Computed values

crystal  space group  system  theory  remark  result  experiment
CuPdTe4  P2/m  -  r2SCAN meta-GGA  metallic, and in good metals electrons carry most of the heat  B/G 2.48; compressional wave velocity 3.52 km/s; shear-wave speed c_s 1.80 km/s; average sound velocity 2.02 km/s; Debye temperature 207 K; glass limit of κ_lat 0.47 W/(m K)  -
C12H11Cl2HgNOS  P-1, no. 2  -  r²SCAN+rVV10  -  average Bader volume per Cl atom 31.5 Å^3  -
AuCuGa2O4  P-6m2  -  mBEEF  doubtful: the cell isn't fully relaxed  mean atomic volume 11.5 Å³ per atom  -
CeCr(BO3)2  R-3, no. 148  -  r²SCAN+U shifted to the HSE06 gap  -  energy at which direct absorption first reaches 1 per micrometre 5.39 eV; calculated blueshift of the absorption onset from the bandgap 1.75 eV; energy at which direct absorption first reaches 10 per micrometre 5.67 eV; α_dir(589 nm) 0.00 per μm; ideal solar conversion efficiency of a 0.5 micron thick PV cell without phonon-assisted absorption 0.2 %  -
Cd6MgSe3Te4  R3m, no. 160  -  HSEsol  -  mean atomic volume 31.1 Å³ per atom  -
InSb3S6  P21/m  -  HSE06 + spin-orbit coupling  -  undoped electrical conductivity over relaxation time along the best-conducting direction at 900 K 0.00074 ×10¹⁸ per Ω m s; undoped conductivity-to-relaxation-time ratio in the second most conductive principal direction at 900 K 8.1e-05 ×10¹⁸ per Ω m s; relaxation-time-normalized conductivity at 900 K (undoped, third-highest principal value) 4.2e-05 ×10¹⁸ per Ω m s  -
ordered Cs0.2K0.4Na0.4H  C2/m, no. 12  -  r2SCAN meta-GGA  -  theoretical density 1.988 g cm⁻³; average nearest-neighbor distance 2.570 Å; cell length a 12.82 Å; cell length b 3.713 Å; c 10.16 Å; β (conventional cell) 115.2 degrees  -
La5Bi2O12  C2/m, no. 12  -  r2SCAN meta-GGA  -  average Bader volume per La atom 19.5 Å^3; average Bader volume per Bi atom 13.5 Å^3; average Bader volume per O atom 16.0 Å^3  -
2H-copper aluminum oxide(10-10) surface  -  -  r2SCAN meta-GGA  -  specific surface energy 1.15 J/m²  -
Mg3Al2Si3O12  Ia-3d, no. 230  Mg-site vacancy, under the most favorable growth conditions for the defect  r²SCAN with HSE06 band edges  further charges may be stable  defect formation energy ΔH_D,q (q = +4, E_F = E_V) 3.91 eV; defect formation energy ΔH_D,q (q = +2, E_F = E_V) 3.83 eV; defect formation energy ΔH_D,q (q = 0, E_F = E_V) 4.51 eV; defect formation energy ΔH_D,q (q = -1, E_F = E_V) 5.16 eV; defect formation energy ΔH_D,q (q = -2, E_F = E_V) 7.43 eV  -
ordered Ge0.125Si0.875  P3m1, no. 156  -1.5% biaxial strain parallel to (10-10)  Tersoff (force field)  -  elastic strain energy 5.524 meV/atom; average in-plane stress (σ_xx + σ_yy)/2 (tensile > 0) -2.945 GPa  -
KAcTiS4  P21/m  -  r²SCAN+rVV10  -  m_h* (∥ b) 0.59 mₑ; hole mass m_h at 9 degrees from [10−1] 1.8 mₑ; hole mass m_h at 4 degrees from [101] 14 mₑ  -
Pt5AlSn  P4/mmm, no. 123  -  r2SCAN meta-GGA  -  Sn 5p electron count per atom (filled states) 2.7; DOS-weighted average of E − E_F over occupied Sn 5p states -3.69 eV  -
Sr2Cu2TeSeF2  P4mm  -  r2SCAN meta-GGA  -  electron effective mass m* 0.34 mₑ  -
Ta2Al4C5  R-3m  -  r2SCAN meta-GGA  -  elongation of the Wulff shape 1; Wulff shape flatness 1.43; percentage of total facet area from the dominant form in the equilibrium morphology 62 %; average surface energy γ_avg of the Wulff particle 1.458 J/m²; formation energy ΔE_f for a 5 nm crystallite -0.198 eV/atom; Wulff shape sphericity Ψ 0.83  -
manganese aluminum boride MAB phase  -  +2.4% biaxial strain parallel to (001)  r²SCAN+rVV10  -  near-Fermi-level density of states (DOS, window half-width ≈ 0.2 eV) 0.368 states/eV per atom; spin polarisation in the vicinity of the Fermi level 32.86 %; highest spin moment of any atom 0.617 μ_B  unstrained Mn2AlB2 (Cmmm): ordered moment 0.71 μB (for Mn, 1.6 K, neutron powder diffraction)
K3TeO3F3  R3, no. 146  +3% equibiaxial strain in (0001), other strain components zero  HSE06+BSE  -  exciton binding energy (lowest direct state) 2.658 eV; first bright exciton energy E_X 2.877 eV  -
La2H5  I4_1/amd, no. 141  -  r²SCAN + spin-orbit coupling  The undoped crystal's own electrons and holes change the coefficient by 10 μV/K or more up to 10²¹ per cm³ at 300 K, up to 10²¹ at 600 K and up to 10²¹ at 900 K, and the second set's often at heavier doping and lower temperature too. Those values, of which some even have their sign reversed, hang on the overlap, and on giving electrons and holes the same relaxation time. r2SCAN can close a real gap. HSE06 gives these bands no gap  undoped a-axis Seebeck coefficient at room temperature -6 uV/K; undoped a-axis Seebeck coefficient at 600 K -12 uV/K; undoped a-axis Seebeck coefficient at 900 K -14 uV/K; undoped thermopower at room temperature with ∇T along c -6 uV/K; undoped thermopower at 600 K with ∇T along c -12 uV/K; undoped thermopower at 900 K with ∇T along c -16 uV/K  -
magnesium selenite (MgSeO3)  Pnma, no. 62  -  r2SCAN meta-GGA  -  enthalpy of formation -1.75 eV/atom  MgSeO3 (amorphous): formation enthalpy -892.22 kJ/mol (298 K)
CsYZnSe3  Cmcm, no. 63  at the r2SCAN+rVV10 geometry  G0W0 from r²SCAN  -  calculated E_g (direct) 3.82 eV  optical gap 2.41 eV (orthorhombic, (010) face)
Li2B6O9F2  Cc  -  r2SCAN meta-GGA  -  α_e 2.59; polaron binding energy E_pol (electron) 228 meV; electron polaron effective mass 1.1 mₑ; dimensionless Fröhlich hole–phonon coupling constant 9.78; average energy of the polar longitudinal-optic modes 84 meV  -
zinc-blende ZnTe(110)/chalcopyrite ZnSnSb2(110) interface  -  -  r²SCAN+rVV10  -  separation work 1.01 J/m²; distance between the closest film and substrate atoms 2.59 Å; dipole-induced energy shift at the interface 0.03 eV  -
BiCo2GaO5  P2_1/c, no. 14  -  HSE06+D3  -  net spin moment 0.00 Bohr magnetons per atom  -
delafossite palladium cobaltate(01-12) surface  -  top layer O, then CoPd  r²SCAN+U  -  work function 4.98 eV  CoPdO2 (R-3m): work function 7.8 eV (single crystal, (0001) face, scanning tunnelling microscopy)
Ti2InC  R3m, no. 160  -  r2SCAN meta-GGA  -  theoretical density 6.146 g cm⁻³; average nearest-neighbor distance 2.346 Å; cell length a 3.126 Å; c 21.32 Å; average distance from the In site to its 13 nearest neighbors 3.119 Å  Ti2InC (P63/mmc): density 6.2 g/cm³ (theoretical density from lattice parameters)
Chevrel-phase PbMo6Se8  -  -  r2SCAN meta-GGA  -  color coordinate L* 70; CIELAB a* 2; CIELAB b* -1; CIELAB chroma C* 3  -
copper(I) tetrabromoaluminate (CuAlBr4)  I-4, no. 82  -  r²SCAN-L  -  enthalpy of formation -1.06 eV/atom  -
La8P3Se4S  R-3m  -  r²SCAN+rVV10  -  mean atomic volume 27.6 Å³ per atom  -
Ag7TeSe3  Cm, no. 8  -  r2SCAN meta-GGA  -  Fermi-level DOS projected onto Ag 4d orbitals (per eV per Ag atom) 0.21; Fermi-level DOS projected onto Te 5s orbitals (per eV per Te atom) 0.005; Fermi-level DOS projected onto Te 5p orbitals (per eV per Te atom) 1.23; Fermi-level DOS projected onto Se 4p orbitals (per eV per Se atom) 0.92  -
FrMgP  P4/nmm, no. 129  -  r²SCAN+rVV10  -  ab-plane hole mass 0.76 mₑ  -
film of Ga(010) on TaN-ended TaN(11−21) (ε-TaN type)  -  -  r²SCAN+rVV10  -  ideal work of separation (W_sep) 2.33 J/m²; adhesion energy W_ad (capped at twice the metal's surface energy) 2.33 J/m²; equilibrium interface separation d_eq 1.85 Å  -
ordered Ga0.8Al0.2P0.6As0.4  R3m, no. 160  -  MACE-MPA-0+D3(BJ) (machine-learned potential)  -  enthalpy of formation -0.40 eV/atom  -